Simulation summary

Within r2SCAN+rVV10, AcYTl2S4 (P2/m) is found to have an electron effective mass me* at 2° to [101] of 0.73 m_e, a b-axis electron effective mass of 1.6 m_e and an electron effective mass me* at 2° to [10−1] of 1.8 m_e. In experiments on SiC (cubic, beta, F-43m), the formation enthalpy is -65.3 kJ/mol (298.15 K). Within r2SCAN, 2H-SiC is found to have an E_f of -0.29 eV per atom. Within r2SCAN, Au3Ag (Cmmm) is found to have an ε2^inter(3 eV) of 7.4 and an ε2^inter(5 eV) of 4.4. AlAuTa2 (Pmmm) was studied in r2SCAN, where its E_f equals -0.21 eV per atom. UHg3Se2Cl6 (C2/m) was studied in r2SCAN+rVV10, where its net magnetic moment μ equals 0.17 μ_B/atom. When SnS (orthorhombic puckered-layer (Pmcn), Pnma) is measured, the smallest direct gap is 1.28 eV (300 K, polarized reflection/transmission). beta-SnS was studied in HSE06, where its calculated min. direct gap equals 1.11 eV. A small hole polaron in MgCaBaSbP (Cmc2_1) was studied in r2SCAN+rVV10 (remark: no self-trapped carrier was found), where its energy gain of the trapped state over the delocalized state equals 0.00 eV. Pb3Zn3Se5Te (P3m1) was studied in r2SCAN (remark: without LO-TO splitting), where its highest-frequency Γ mode without LO–TO splitting equals 206 cm-1. Within PET-OMAD-S (machine-learned potential), Al3Ga3InN7 (Cm) is found to have an incompressibility of 178 GPa. HfPb2O6 (Pbcn) was studied in HSE06, where its calculated band-gap energy equals 2.19 eV. AuLi7N2 (Cmmm) was studied in r2SCAN, where its valence-band separation Ev1 − Ev2 equals 0.13 eV. ordered Sc0.5Ga0.5N (R-3m) (+1.6% uniaxial strain along [11-20]) was studied in HSE06, where its calculated Eg^dir equals 4.061 eV.